[r2SCAN] PbSrHf₂O₆ (Fm-3m), at the lattice parameters of PbSrTi₂O₆: calculated smallest direct gap = 4.319 eV
[PBEsol] rutile IrO₂: volume = 10.5 Å³ per atom [experimental value: volume 10.68 Å³/atom (diffraction)]
[SevenNet-l3i5 (machine-learned potential)] Hf₂ZrNbN₄ (I-4m2): lowest optical phonon at the zone centre (negative if imaginary) = 104.1 cm⁻¹
[r2SCAN+rVV10] In₂N (P3m1): share of sunlight that a flat surface absorbs = 33 %, plasmonic quality −ε1/ε2 at 633 nm = 0.00, reflectance at 633 nm = 69 %, transmittance of daylight through a film 10 nm thick = 19 %, contrast of the reflectance between polarisations at 633 nm = 15 points
[PBEsol] VW₂MoC₄ (Pmm2): lowest optical phonon at the zone centre (negative if imaginary) = 173.1 cm⁻¹, electron-phonon coupling constant λ = 0.387, electrons' mean free path at 300 K = 6.809 nm
[PET-OMAD-S (machine-learned potential)] InBPSb (P3m1): volume = 21.4 Å³ per atom
[HSE06] LiNdS₂ (R-3m) (remark: 4f levels left out): calculated least direct gap = 3.51 eV
[LDA] GeSb₂Se₄ (R3m), sheet, thickness 1 layer: cleavage energy = 0.35 J/m²
[PBEsol] geikielite (MgTiO₃) (R-3), under an applied pressure of 5 GPa: calculated smallest direct gap = 3.659 eV [experimental value: MgTiO3 (geikielite, R-3) at ambient pressure: band gap 3.7 eV]
[r2SCAN+U] Li₃MoF₆ (P-3c1) (remark: the magnetic order is undecided): net moment = 0.00 μB per atom
[r2SCAN] Y₂VPO₈ (I-4m2): energy of formation = -3.33 eV per atom
[PBEsol] InAlP₂ (R-3m), at the lattice parameters of InGaP₂: density of states within about 0.2 eV of the Fermi level = 0.483 states/eV per atom, mean Fermi velocity = 5.739 10⁵ m/s, Drude plasma energy (mean over directions) = 5.467 eV, Drude plasma energy (in the basal plane) = 5.109 eV, Drude plasma energy (along c) = 6.120 eV, resistivity times mean free path, ρλ (mean over directions) = 11.84 10⁻¹⁶ Ω m²
[PBEsol] InAl₂P₂As (P3m1): lowest optical phonon at the zone centre (negative if imaginary) = 56.92 cm⁻¹, mean lattice thermal conductivity at 300 K = 29.55 W/(m K), lattice thermal conductivity across the c axis at 300 K = 34.37 W/(m K), lattice thermal conductivity along the c axis at 300 K = 19.92 W/(m K), mean lattice thermal conductivity at 300 K with a single isotope of each element = 29.61 W/(m K)
[PBE] KTaO3 (Pm-3m), -2.4% biaxial strain in the (001) plane: energy relative to the unstrained cell = 24.29 meV/atom, mean in-plane stress, positive in tension = -13.16 GPa
[r2SCAN+D4] Zr₂Te (P4/nmm): volume = 24.9 Å³ per atom
[PBEsol] vacancy-ordered double perovskite Cs₂SnCl₆ (Fm-3m), under an applied pressure of 3 GPa: mean electron mass = 0.41 electron masses
[PBEsol] Heusler MgNi2In (Fm-3m): bulk modulus = 122 GPa
[PBEsol] VC₂ (P6/mmm), at the lattice parameters of VB₂ (remark: without LO-TO splitting): top optical phonon = 397 cm⁻¹
[HSE06] NaZnP (P213): calculated band gap = 2.03 eV
[PBE] U5Ge3Si (P63/mcm): density = 12.94 g/cm³, energy above competing phases = 67 meV/atom, cohesive energy = 5.44 eV/atom, states at Fermi level = 2.22 per eV per atom
[r2SCAN] MgFeO(AsO₄) (C2/c): energy of formation = -1.89 eV per atom
[r2SCAN] CaPtAl (Pnma): spin polarisation of the current, negative for the minority spin = 0.0 %, lowest plasma frequency of any direction = 2.98 eV, highest plasma frequency of any direction = 5.23 eV, resistivity times mean free path = 16.5 10⁻¹⁶ Ω m², resistivity times mean free path, along the best axis = 10.1 10⁻¹⁶ Ω m², resistivity times mean free path, along the worst axis = 35.3 10⁻¹⁶ Ω m²
[r2SCAN] CsRbNa₂(O₂)₂ (P-3m1): energy of formation = -1.15 eV per atom
[PBEsol, from the optical spectrum] Heusler MgPd₂In, wavelength: 633, thickness: 10: plasma energy of the free electrons = 7.83 eV
[PBEsol] In2GaBN4 (P3m1): calculated band gap = 0.40 eV
[MACE-MPA-0 (machine-learned potential)] nickeline (NiAs): volume = 14.6 Å³ per atom [experimental value: volume 14.07 Å³/atom (diffraction)]
[r2SCAN] NaLaZnWO₆ (C2/m): net moment = 0.00 μB per atom
[PBE] Ni4Si3Ge (Pm): lattice constant a = 5.256 Å, lattice constant b = 3.369 Å, lattice constant c = 5.695 Å, density = 6.450 g/cm³, mean distance to the nearest neighbour = 2.304 Å, β of the conventional cell = 90.06 °
[PBE+D3(BJ)] TiS₂ (P-3m1), sheet, thickness 1 layer: cleavage energy = 0.53 J/m²
[vdW-DF-cx] rock-salt TaC: volume = 11.0 Å³ per atom [experimental value: volume 11.04 Å³/atom (diffraction)]
[r2SCAN] NaAgF₃ (C2/c): largest atomic moment = 0.54 μB, magnetisation = 0.00 T, lead of parallel spins over the best other order = -19 meV per magnetic atom
[PBE] Gd₂O₂(CN₂) (P-3m1): density = 6.21 g/cm³, energy above competing phases = -65 meV/atom, cohesive energy = 6.69 eV/atom